First-principles data

compound; symmetry; case; theory; remark; result; experimental value
tetragonal ordered Cd0.4Hg0.2Zn0.4Te; I-4m2, no. 119; lattice parameters set to Mg2HgZn2Te5 values; DFT (PBEsol); -; "stiffness matrix element C33 62.02 GPa; stiffness matrix element C44 22.85 GPa; ν (Hill average) 0.339; longitudinal sound speed in the polycrystalline material 3.317 km/s; vt (polycrystal) 1.637 km/s; Debye temperature from elastic constants 173.5 K"; -
tetragonal Ca-Au-Al-Sn compound Ca2Au3Al4Sn; P-4m2, no. 115; -; r2SCAN meta-GGA; -; "Ca 3d projected DOS at the Fermi level (states/eV per Ca atom) 0.39; Au 5d projected DOS at the Fermi level (states/eV per Au atom) 0.082; Al 3p projected DOS at the Fermi level (states/eV per Al atom) 0.43; Sn 5s projected DOS at the Fermi level (states/eV per Sn atom) 0.050; Sn 5p projected DOS at the Fermi level (states/eV per Sn atom) 0.25"; -
LiBeAs; P4/nmm; (100) surface, ending in LiBeAs over LiBeAs, from the bulk band edges; r2SCAN meta-GGA; -; surface electron affinity 3.02 eV; -
monoclinic In-Ga-Sn compound In5Ga2Sn4; C2/m, no. 12; -; r2SCAN meta-GGA; -; electronic DOS at the Fermi energy 0.42 per eV per atom; -
orthorhombic Fr2ZrSe3 (francium zirconium selenide); Cmcm, no. 63; -; r2SCAN+rVV10; -; "minimum Zr–Se interatomic distance 2.49 Å; minimum Fr–Se interatomic distance 3.66 Å"; -
C5H5Cl3Ti; P21/m; at 1 GPa; DFT-LDA; doubtful; hole effective mass (harmonic mean over directions) 3.684 m_0; -
monoclinic Na1 O8 S2 V1; C2/m, no. 12; -; r2SCAN+U and HSE06; -; "high-frequency dielectric constant 2.70; ionic dielectric constant 4.73; refractive index (RI) 1.64; Δn 0.112; below-bandgap Fresnel reflectance 0.059; electronic polarizability 12.8 Å³ per formula unit"; -
hexagonal FeGe; P6/mmm; -; DFT (PBEsol); -; "density of states N(E) averaged over approximately EF ± 0.2 eV 0.772 states/eV per atom; degree of spin polarisation around EF -56.05 %; highest spin moment of any atom 1.371 μ_B"; ordered moment = 1.5 μB (B35-type hexagonal kagome (CoSn type), single crystal, for Fe, neutron scattering)
LiTaF6; R-3; -; r2SCAN meta-GGA; -; "mean vibrational wavenumber of the Li sublattice 332 cm^-1; mean vibrational wavenumber of the Ta sublattice 178 cm^-1; mean vibrational wavenumber of the F sublattice 313 cm^-1"; -
cubic perovskite RbHgF3; Pm-3m; -; r2SCAN meta-GGA; -; "Pugh's ratio B/G 3.76; longitudinal speed of sound 3.67 km/s; transverse acoustic velocity 1.63 km/s; Debye-averaged speed of sound 1.84 km/s; Debye temperature θD 206 K; minimum lattice thermal conductivity 0.55 W m⁻¹ K⁻¹"; -
triclinic C21H13CdNO4; P-1, no. 2; -; r2SCAN+rVV10; -; "stiffness coefficient c45 -0.7 GPa; stiffness coefficient c46 -2.9 GPa; stiffness coefficient c56 6.4 GPa"; -
BaVF7; P21/m; -; r2SCAN meta-GGA; -; "average on-site force constant of Ba 94 N/m; average on-site force constant of V 607 N/m; average on-site force constant of F 144 N/m"; -
R-3m GaGeTe(0001) on Fm-3m K2Se(111); -; -; r2SCAN+rVV10; -; "W_sep 0.178 J m⁻²; shortest interfacial contact distance 3.50 Å; interfacial dipole 0.663 eV"; -
tetragonal Sr2Zn3InGe4 (strontium zinc indium germanide); P-4m2, no. 115; -; r2SCAN meta-GGA; -; "bare intraband plasma frequency ħω_p 4.93 eV; minimum unscreened plasma energy over polarizations 0.92 eV; lowest bulk plasmon energy 13.03 eV; solar absorptivity of the opaque material 43 %; light transmittance τv of a 10 nm layer 18 %; spectral extent of optical hyperbolicity 0.77 eV"; -
monoclinic Nb-W-Mo compound Nb4W3Mo4; C2/m, no. 12; -; r2SCAN meta-GGA; -; "stiffness coefficient c11 371 GPa; stiffness coefficient c12 179 GPa; stiffness coefficient c13 200 GPa; stiffness coefficient c22 376 GPa; stiffness coefficient c23 193 GPa; stiffness coefficient c33 348 GPa"; -
monoclinic F1 Lu1 O3 Se1; P21/m, no. 11; interstitial fluorine; r2SCAN with HSE06 band edges; -; "number of unpaired electrons (q = +1) 0.00; number of unpaired electrons (q = 0) 1; number of unpaired electrons (q = -1) 0.00"; -
monoclinic GaAl2N3 (gallium aluminum nitride); Cc, no. 9; -; r2SCAN meta-GGA; -; "largest thickness-shear coupling k² 1.5 %; maximum e31,f 0.47 C m⁻²; highest figure of merit for piezoelectric energy harvesting 2.9 GPa"; -
Sc3Ni2Al; Fd-3m; -; r2SCAN meta-GGA; -; "EFG Vzz (Sc) 3.22 ×10²¹ V/m²; quadrupole asymmetry parameter for scandium 0.69; modulus of the scandium nuclear quadrupole coupling e²Qq/h 17.1 MHz; position of the highest-frequency peak in the scandium NQR spectrum 3.49 MHz; EFG Vzz (Ni) 0.74 ×10²¹ V/m²; quadrupole asymmetry parameter for nickel 0.00"; -
tetragonal Co4InGe6 (cobalt indium germanide); I-42m, no. 121; -; r2SCAN meta-GGA; -; formation energy per atom -0.02 eV/atom; -
monoclinic Y2PdSi2 (yttrium palladium silicide); C2/m, no. 12; -; HSE06 hybrid DFT; -; largest sphere-integrated Y moment magnitude 0.17 μ_B; -
MgZn2Te3; P-3m1; -; r2SCAN meta-GGA; -; formation energy per atom -0.45 eV/atom; -
monoclinic Si (elemental silicon); C2/m, no. 12; (001)-plane biaxial strain: +3%; spline MEAM (force field); -; "strain energy 16.75 meV atom⁻¹; mean in-plane stress (negative in compression) 4.392 GPa"; -
a-Zr0.46Y0.2Si0.19Hf0.15O1.9; -; -; r2SCAN with HSE06's shift; a learned potential made the glass; "calculated E_Tauc 5.32 eV; optical constant n at 633 nm 2.023"; -
Sr(0001)/BAs(110) interface; -; -; r2SCAN+rVV10; this method failed a lab check: work of separation; W_sep 1.64 J m⁻²; -
hexagonal K2Br (potassium bromide); P63/mmc, no. 194; orbitals: Br K; r2SCAN+rVV10; -; "relative contribution of bromine s orbitals to the Fermi-level density of states of an unsupported layer 2 %; Br-p fraction of N(EF) for the isolated layer 5 %; relative contribution of potassium s orbitals to the Fermi-level density of states of an unsupported layer 80 %"; -
tetragonal Sr-Mg-Bi compound SrMgBi2; I4/mmm, no. 139; -; r2SCAN+rVV10; -; formation energy per atom -0.73 eV/atom; -
hexagonal gadolinium(III) hydride; P-3c1, no. 165; -; r2SCAN meta-GGA; -; "largest spin magnetic moment in an atom-centered sphere 6.82 μ_B; min E(other magnetic orders) − min E(altermagnetic orders) -0.3 meV per magnetic atom"; -
tetragonal W-Cr compound W3Cr5; P4/mmm, no. 123; -; PET-OMat-S (machine-learned potential); -; lowest optical phonon frequency at Γ (imaginary shown as negative) 68.96 cm^-1; -
monoclinic Ca-Au-In compound Ca3Au3In; C2/m, no. 12; -; r2SCAN meta-GGA; -; Fermi-level DOS including spin-orbit effects 0.51 per eV per atom; -
HfZrMoIr; F-43m; -; HSE06 hybrid DFT; -; calculated band-gap energy 0.00 eV; -
I-42d CuGaSe2(110) on P-4m2 AlGaAs2(100) [zincblende (110)]; -; -; HSE06 hybrid DFT; not checked against measurements; "VBO (CuGaSe2 − AlGaAs2) -0.14 eV; CBO (CuGaSe2 − AlGaAs2) -0.53 eV"; -
HoFe2Si2; I4/mmm; (103) surface; r2SCAN meta-GGA; -; surface energy 1.67 J m⁻²; -